First-principles data

[r2SCAN+rVV10] Na₂SnO₃ (space group No. 12): calculated E_g^dir = 3.56 eV; vs experiment: Na2SnO3 (C2/c): band gap = 4.2 eV (powder, diffuse reflectance at room temperature)
[HSE06] Cs₂CaSi₄ (space group No. 63): calculated E_g^dir = 1.82 eV
[HSE06] RbCdF₃ (space group No. 221): calculated E_g^dir = 7.11 eV
[HSE06] TlBiS₂ (space group No. 227): calculated E_g^dir = 0.47 eV; vs experiment: TlBiS2 (R-3m): band gap = 0.4 eV
[HSE06+D3] α-MnS (space group Fm-3m): calculated E_g^dir = 3.36 eV, D_calc = 4.32 g/cc; vs experiment: density = 4 g/cm³
[HSE06] Ag₃(SeO₄)Cl (space group No. 215): calculated E_g^dir = 3.77 eV
[HSE06] ZnAl₂Se₄ (space group No. 227): calculated E_g^dir = 2.58 eV; vs experiment: ZnAl2Se4 (I-4): band gap = 3.52 eV (13 K, optical energy gap)
[HSE06] Lu₂Cd₂O₅ (space group No. 63): calculated E_g^dir = 3.35 eV, D_calc = 9.05 g/cc
[HSE06] LiLaTi₂O₆ (space group No. 146): calculated E_g^dir = 4.36 eV
[r2SCAN+rVV10] Ba₂PBr (space group No. 194): calculated E_g^dir = 1.53 eV
[HSE06] La₂ZnO₄ (space group No. 139): calculated E_g^dir = 4.29 eV
[r2SCAN+rVV10] ZnIn₂P₂ (space group No. 8): calculated E_g^dir = 1.13 eV
[HSE06] kesterite Ag2ZnGeS4 (space group I-4): calculated E_g^dir = 2.16 eV; vs experiment: Ag2ZnGeS4 (tetragonal, I-42m): band gap = 2.5 eV
[HSE06] P₂O₂F₄ (space group No. 4): calculated E_g^dir = 7.29 eV
[HSE06] TiGe₂O₆ (space group No. 5): calculated E_g^dir = 6.20 eV
[HSE06] NaAuI2 (space group P-42m): calculated E_g^dir = 2.08 eV
[HSE06] Cs2NaYCl6 (space group Fm-3m): calculated E_g^dir = 6.51 eV
[HSE06] AlPO₄ (space group No. 21): calculated E_g^dir = 7.38 eV, D_calc = 1.49 g/cc; vs experiment: AlPO4 (rhombohedral): density = 2.56 g/cm³ (298 K)
[r2SCAN] LiYO₂ (space group No. 118): calculated E_g^dir = 5.11 eV
[HSE06] LiCuF₄ (space group No. 65): calculated E_g^dir = 3.39 eV, D_calc = 3.77 g/cc
[r2SCAN+U] Li₂MgCo₃O₈ (space group No. 12): calculated E_g^dir = 1.61 eV
[HSE06] CsTaO₃ (space group No. 160): calculated E_g^dir = 5.05 eV
[HSE06] Li₄BaTe₃ (space group No. 123): calculated E_g^dir = 2.20 eV
[HSE06] AgCuB₂S₄ (space group No. 82): calculated E_g^dir = 3.07 eV
[r2SCAN+rVV10] Cs₂AgCoCl₆ (space group No. 225): calculated E_g^dir = 1.15 eV
[r2SCAN] Cu2ZrBr3Cl3 (space group P3): calculated E_g^dir = 1.70 eV
[PBE0] RbKMgF₄ (space group No. 107): calculated E_g^dir = 9.44 eV, D_calc = 3.37 g/cc, ΔE vs. competing phases = 4 meV per atom
[HSE06] PbHg₃Te₄ (space group No. 121): calculated E_g^dir = 1.46 eV
[HSE06] ICl (space group P21/c): calculated E_g^dir = 2.86 eV
[HSE06] Pb2(BO3)(IO3) (space group P3): calculated E_g^dir = 4.19 eV
[HSE06] Cs₄Sn₅ (space group No. 79): calculated E_g^dir = 1.03 eV
[r2SCAN+rVV10] YTeI (space group No. 59): calculated E_g^dir = 1.70 eV